Simulation summary

Q: What does r2SCAN give for Zr₂NbC₃ (space group P3̄m1)?
A: The volume is 12.4 Å³ per atom.

Task: estimate the r2SCAN result for SrMg₂Sb₂ (space group P3̄m1).
Answer: volume 30.4 Å³ per atom
Experiment gives it a volume of 29.96 Å³/atom (diffraction).

Q: What does r2SCAN give for TlAg4CuSe3 (space group Aem2)?
A: The volume is 21.4 Å³ per atom.

Task: estimate the r2SCAN result for EuGaO₂Cl (space group C2/m).
Answer: volume 17.4 Å³ per atom